Simulation summary

When hexagonal RuAu (No. 187) is calculated with PET-MAD-S 1.6 (machine-learned potential), the lowest Γ-point phonon frequency excluding acoustic modes (imaginary reported as negative) is 85.41 cm-1. We ran DFT-LDA on tetragonal HfTaC2 (No. 123) and found that its lowest Γ-point phonon frequency excluding acoustic modes (imaginary reported as negative) is 165.9 cm-1. We ran PET-OMat-S (machine-learned potential) on trigonal AuNiPdSn (No. 156) and found that its lowest Γ-point phonon frequency excluding acoustic modes (imaginary reported as negative) is 86.60 cm-1. When hcp Lu ((0001)-plane biaxial strain: +2%) is calculated with GGA-PBE, the lowest Γ-point phonon frequency excluding acoustic modes (imaginary reported as negative) is 72.80 cm-1. When RbN3 (P4/mmm) (at 8 GPa) is calculated with GGA-PBEsol, the lowest Γ-point phonon frequency excluding acoustic modes (imaginary reported as negative) is 152.9 cm-1. We ran GGA-PBEsol on TiCd (P4/nmm) and found that its lowest Γ-point phonon frequency excluding acoustic modes (imaginary reported as negative) is 64.80 cm-1. When tetragonal NbRu2Al (No. 123) is calculated with SevenNet-0 (machine-learned potential), the lowest Γ-point phonon frequency excluding acoustic modes (imaginary reported as negative) is 90.62 cm-1. When β-SrSi2 is calculated with PET-OMAD-S (machine-learned potential), the lowest Γ-point phonon frequency excluding acoustic modes (imaginary reported as negative) is 119.6 cm-1. We ran rigid-ion Morse (force field) on layered alpha-LiAlO2 (-0.5% [0001] uniaxial strain) and found that its lowest Γ-point phonon frequency excluding acoustic modes (imaginary reported as negative) is 304.8 cm-1. When Ti2HfC3 (I4/mmm) is calculated with GGA-PBEsol, the lowest Γ-point phonon frequency excluding acoustic modes (imaginary reported as negative) is 179.9 cm-1, the phonon resistivity ρ_ph perpendicular to c at T = 300 K is 21.61 micro-ohm cm, the phonon contribution to the c-axis resistivity at 300 K is 17.72 micro-ohm cm, the λ_ep is 0.198 and the electronic mean free path ℓ at 300 K is 18.89 nm. When wurtzite BeS is calculated with GGA-PBEsol, the lowest Γ-point phonon frequency excluding acoustic modes (imaginary reported as negative) is 156.8 cm-1, the isotropic average of the lattice thermal conductivity tensor at 300 K is 149.7 W/mK, the κ_L perpendicular to c at 300 K is 153.8 W/mK, the lattice thermal conductivity in the c direction at 300 K is 141.4 W/mK and the lattice thermal conductivity (κ_xx + κ_yy + κ_zz)/3 at 300 K with one isotope per element is 162.7 W/mK. We ran PET-OMat-S (machine-learned potential) on cubic InB3N4 (No. 215) and found that its lowest Γ-point phonon frequency excluding acoustic modes (imaginary reported as negative) is 245.7 cm-1. When Ag2CuAl (I-4m2) is calculated with r²SCAN, the lowest Γ-point phonon frequency excluding acoustic modes (imaginary reported as negative) is 104.6 cm-1. When GaN (P63mc) is measured, the thermal conductivity is 2 W/(cm K) (single crystal, 1e+18 carriers per cm³, in the basal plane, 298 K, n-type, laser flash). When unstrained GaN (P63mc) is measured, the thermal conductivity is 210 W/(m K) (300 K) and the thermal conductivity is 200 W/(m K) (along c). When GaN ((0001)-plane biaxial strain: +1.5%) is calculated with GGA-PBEsol, the lowest Γ-point phonon frequency excluding acoustic modes (imaginary reported as negative) is 137.7 cm-1, the isotropic average of the lattice thermal conductivity tensor at 300 K is 190.3 W/mK, the κ_L perpendicular to c at 300 K is 189.0 W/mK, the lattice thermal conductivity in the c direction at 300 K is 192.8 W/mK and the lattice thermal conductivity (κ_xx + κ_yy + κ_zz)/3 at 300 K with one isotope per element is 257.2 W/mK. When OsSnO (Pmn21) is calculated with GGA-PBEsol, the lowest Γ-point phonon frequency excluding acoustic modes (imaginary reported as negative) is 67.98 cm-1. We ran PET-OMat-S (machine-learned potential) on tetragonal CdZn2SSe2 (No. 119) and found that its lowest Γ-point phonon frequency excluding acoustic modes (imaginary reported as negative) is 49.51 cm-1. We ran PET-OMat-S (machine-learned potential) on hcp Cd (No. 194) (remark: doubtful: it relaxed to a cell whose proportions differ from the given one's by over 8%) and found that its lowest Γ-point phonon frequency excluding acoustic modes (imaginary reported as negative) is 35.81 cm-1. We ran GGA-PBEsol on rutile GeO2 (No. 136) and found that its lowest Γ-point phonon frequency excluding acoustic modes (imaginary reported as negative) is 147.5 cm-1. When tetragonal SbAl (No. 141) is calculated with GGA-PBEsol, the lowest Γ-point phonon frequency excluding acoustic modes (imaginary reported as negative) is -89.40 cm-1. We ran GGA-PBE on tetragonal Ca2ZnN2 (No. 139) (at p = 4 GPa) and found that its lowest Γ-point phonon frequency excluding acoustic modes (imaginary reported as negative) is 158.4 cm-1. When CsCl-type MgAg ((001)-plane biaxial strain: +4.5%) is calculated with DFT-LDA (remark: doubtful: the k-mesh, or the interpolation on it, may be too coarse), the lowest Γ-point phonon frequency excluding acoustic modes (imaginary reported as negative) is 197.7 cm-1. When HfZrNb2N4 (I-4m2) is calculated with GGA-PBEsol, the lowest Γ-point phonon frequency excluding acoustic modes (imaginary reported as negative) is 114.6 cm-1. When trigonal Pd2Cd3 (No. 164) is calculated with DFT-LDA, the lowest Γ-point phonon frequency excluding acoustic modes (imaginary reported as negative) is 90.21 cm-1. When LaAgOSe (P3m1) (on the lattice of LaAgOTe) is calculated with GGA-PBE, the lowest Γ-point phonon frequency excluding acoustic modes (imaginary reported as negative) is 45.14 cm-1.